Simulation summary

1. KVO(PO4) in P212121: r²SCAN+U atomic volume 14.7 Å^3/atom; vs observed: KVO(PO4) (Pna21): volume 13.35 Å³/atom (diffraction)